BiTaW2O10 [Amm2] by hybrid DFT (HSE06) => computed minimum direct band gap 2.39 eV, computed band gap including spin-orbit coupling 1.81 eV, computed smallest direct gap including spin–orbit coupling (SOC) 2.32 eV
barium strontium carbide Ba4Sr2C9 [No. 12] by hybrid DFT (HSE06) => computed minimum direct band gap 0.85 eV, computed band gap including spin-orbit coupling 0.85 eV
sodium lithium silver chloride Na2LiAg3Cl6 [No. 12] by hybrid DFT (HSE06) => computed minimum direct band gap 4.25 eV, computed band gap including spin-orbit coupling 4.04 eV
scandium aluminum telluride Sc3AlTe6 [No. 36] by hybrid DFT (HSE06) => computed minimum direct band gap 1.37 eV, computed band gap including spin-orbit coupling 1.27 eV, computed smallest direct gap including spin–orbit coupling (SOC) 1.27 eV
sodium chromium uranium sulfide Na2Cr2US6 [No. 12] by DFT (r2SCAN) => computed minimum direct band gap 0.28 eV, computed band gap including spin-orbit coupling 0.19 eV
CdAlBiTe [R3m] by r2SCAN+rVV10 => computed minimum direct band gap 0.44 eV
Sr4GeSiB4O14 [P1] by hybrid DFT (HSE06) => computed minimum direct band gap 6.41 eV
Sn2Te3O8 [Cmcm] by hybrid DFT (HSE06) => computed minimum direct band gap 3.40 eV
MgCN2 [No. 62] by hybrid DFT (HSE06) => computed minimum direct band gap 5.72 eV, computed band gap including spin-orbit coupling 5.72 eV
Na2Cd2O3 [P21/c] by hybrid DFT (HSE06) => computed minimum direct band gap 1.51 eV, computed band gap including spin-orbit coupling 1.51 eV
cesium copper zirconium sulfide CsCuZrS3 [No. 63], r2SCAN-optimized structure by r2SCANh => computed minimum direct band gap 1.46 eV; vs measured: band gap 1.42 eV (diffuse reflectance)
LiRuF5 [C2/c] by hybrid DFT (HSE06) => computed minimum direct band gap 2.69 eV
rubidium ytterbium niobium oxide Rb2YbNb2O7 [No. 139] by hybrid DFT (HSE06) => computed minimum direct band gap 0.29 eV
strontium cadmium zinc selenide SrCd2ZnSe4 [No. 82] by hybrid DFT (HSE06) => computed minimum direct band gap 2.12 eV
ZrGeTe4 [No. 36], r2SCAN+rVV10 optimized structure by G0W0 from r2SCAN => computed minimum direct band gap 0.89 eV
lithium silver tin chloride LiAgSn2Cl6 [No. 146] by hybrid DFT (HSE06) => computed minimum direct band gap 4.46 eV, computed band gap including spin-orbit coupling 4.28 eV, computed smallest direct gap including spin–orbit coupling (SOC) 4.40 eV
RbTaF6 [R-3] by hybrid DFT (HSE06) => computed minimum direct band gap 8.67 eV, computed band gap including spin-orbit coupling 8.54 eV, computed smallest direct gap including spin–orbit coupling (SOC) 8.57 eV
sodium americium selenide NaAmSe2 [No. 166] by hybrid DFT (HSE06) => computed minimum direct band gap 1.68 eV
lithium protactinium selenide Li7PaSe6 [No. 146] by hybrid DFT (HSE06) => computed minimum direct band gap 2.98 eV, computed band gap including spin-orbit coupling 2.70 eV, computed smallest direct gap including spin–orbit coupling (SOC) 2.71 eV
gadolinium molybdenum oxide Gd6MoO12 [No. 148] by hybrid DFT (HSE06) => computed minimum direct band gap 3.55 eV
C20H18O2 [No. 14] by r2SCAN+rVV10 => computed minimum direct band gap 3.06 eV
titanium niobium oxide TiNb3O6 [No. 148] by hybrid DFT (HSE06) => computed minimum direct band gap 1.53 eV
CuPd2O5 [C2/c] by hybrid DFT (HSE06) => computed minimum direct band gap 1.63 eV
silver lead bromide Ag2Pb3Br8 [No. 12] by hybrid DFT (HSE06) => computed minimum direct band gap 3.50 eV, computed band gap including spin-orbit coupling 2.94 eV, computed smallest direct gap including spin–orbit coupling (SOC) 3.01 eV